First-principles data

DFT (r2SCAN) predicts that Lu2Ni9AlH in Amm2, #38 has a calculated band gap of 0.00 eV. MS2 gives B2 RuAl (under 6 GPa) a volume of 12.9 Å³ per atom. Measurements on RuAl (Pm-3m) at ambient pressure find a volume of 13.39 Å³/atom (diffraction).